Experimental results

When BaBiO3 (R-3, hexagonal axes, 30 atoms per cell, diffraction) is measured, the unit cell volume is 495.5 Å³.
Researchers measured K2ReF8 (Pnma, Z = 4, diffraction) and found that its unit cell volume is 658.9 Å³.